We ran DFT (r2SCAN) on V4WS8 in P63/mmc, No. 194 and found that its net magnetic moment is 0.2 μB/atom.
When Li2BaPu2O7 in I4/mmm is calculated with DFT (r2SCAN), the net magnetic moment is 0.0 μB/atom.
When Sr5Sn2Bi2 in Cmce, No. 64 is calculated with r²SCAN+rVV10, the net magnetic moment is 0.0 μB/atom.
We ran DFT (r2SCAN) on La4Mg3Co in P4/mmm, No. 123 and found that its net magnetic moment is 0.2 μB/atom.
We ran r²SCAN+U on lanthanum manganite in C2/c, No. 15 and found that its net magnetic moment is 0.8 μB/atom.
When a (100) thin film of ScPd2Cu (thickness ≈ 10 Å, indexed as {110} in the underlying tetragonal cell, Mn substituted for the outermost Cu) is calculated with hybrid DFT (HSE06), the net magnetic moment is 0.4 μB/atom.
When Fe2CoGe in F-43m (-1% uniaxial strain along [001]) is calculated with rMS-RPBEl, the net magnetic moment is 1.3 μB/atom. In the lab, unstrained Fe2CoGe (F-43m) shows a saturation moment per atom of 1.35 μB (polycrystal, 5 K, SQUID magnetometry at 5 T).
When CoMnSe4 in P2/m, No. 10 is calculated with r²SCAN+rVV10, the net magnetic moment is 0.4 μB/atom.
When Cu2MnTi2O8 in Pmn21, No. 31 is calculated with r²SCAN+U, the net magnetic moment is 0.1 μB/atom.
When NaRh2(P2O7)2 in P-1, No. 2 is calculated with DFT (r2SCAN), the net magnetic moment is 0.0 μB/atom.
When MnFe2PdNi2 (110) in P4/mmm, No. 123 (slab thickness = 7.4 Å) is calculated with DFT (PBEsol), the net magnetic moment is 1.8 μB/atom.
We ran DFT (r2SCAN) on Mn3AuN in P-4m2 and found that its net magnetic moment is 0.0 μB/atom.
We ran DFT (r2SCAN) on Co2ZnIn in Pmmm and found that its net magnetic moment is 0.8 μB/atom.
When Ru4Rh5 in I4/mmm, No. 139 is calculated with DFT (r2SCAN), the net magnetic moment is 0.0 μB/atom.
We ran DFT (PBEsol) on ScCo4Sb2 (100) in P42/mnm, No. 136 (slab thickness = 10.9 Å) and found that its net magnetic moment is 0.7 μB/atom.
When Ni12GeSb3 in P4/mmm is calculated with DFT (r2SCAN), the net magnetic moment is 0.0 μB/atom.
We ran DFT (r2SCAN) on IrPTe in P213, No. 198 and found that its net magnetic moment is 0.0 μB/atom.
We ran DFT (r2SCAN) on IrCo2Ni2 in C2/m, No. 12 and found that its net magnetic moment is 1.2 μB/atom.
When CdI2-type nickel ditelluride is calculated with PBE+U, the net magnetic moment is 0.3 μB/atom.
We ran r²SCAN+U+rVV10 on Hg3CrSe2F6 in P-3m1, No. 164 and found that its net magnetic moment is 0.2 μB/atom.
When MgCoGe in P4/nmm, No. 129 is calculated with DFT (r2SCAN), the net magnetic moment is 0.0 μB/atom.
When CsK4Ag3F12 in Im-3, No. 204 is calculated with DFT (r2SCAN), the net magnetic moment is 0.1 μB/atom.
We ran DFT (r2SCAN) on Mn2SnS4 in Cmmm (+2.25% shear strain between [010] and [100]) and found that its net magnetic moment is 0.0 μB/atom.
We ran DFT (r2SCAN) on Ta8Sn in R-3, No. 148 and found that its net magnetic moment is 0.0 μB/atom.
We ran r²SCAN+rVV10 on Sc4Ge4NO2F27 in P1 and found that its net magnetic moment is 0.0 μB/atom.
When BaMgAl in C2/m, No. 12 is calculated with DFT (r2SCAN), the net magnetic moment is 0.1 μB/atom.
We ran DFT-LDA on FePtNi10 in C2/m, No. 12 (-2.4% uniaxial strain parallel to [010]) and found that its net magnetic moment is 0.8 μB/atom.
We ran DFT (PBEsol) on a (100) film of SrMnRhGe2 (about 8 Å thick, with Fe for the outermost Mn) and found that its net magnetic moment is 0.5 μB/atom.
We ran r²SCANh on Na3Bi2(BO3)3 in P21/c, No. 14 and found that its net magnetic moment is 0.0 μB/atom.
We ran DFT (r2SCAN) on Ba6MgCu2 in Immm, No. 71 and found that its net magnetic moment is 0.0 μB/atom.
We ran DFT (PBEsol) on V6GaSi in Pm-3, No. 200 and found that its net magnetic moment is 0.0 μB/atom.
We ran r²SCAN+U on ZnNi3B4O10 in P1, No. 1 and found that its net magnetic moment is 0.0 μB/atom.